First-principles data

When potassium mercury manganese chloride (KHg2MnCl8) (P-1) is calculated with HSE06 hybrid DFT, the calculated direct gap Eg^dir is 2.33 eV and the calculated E_gap with SO coupling is 2.24 eV.
When ScNi2SbO6 (R3) is calculated with r²SCAN+U+rVV10, the calculated direct gap Eg^dir is 3.50 eV and the calculated E_gap with SO coupling is 3.45 eV.
We ran HSE06 hybrid DFT on HfGe2F8 (C2/m) and found that its calculated direct gap Eg^dir is 6.28 eV.
When CuTaO3 (R-3c) is measured, the band gap is 2.23 eV (powder, diffuse reflectance). When copper tantalum oxide (CuTaO3) (R-3c) is calculated with HSE06 hybrid DFT, the calculated direct gap Eg^dir is 2.14 eV and the calculated E_gap with SO coupling is 2.06 eV.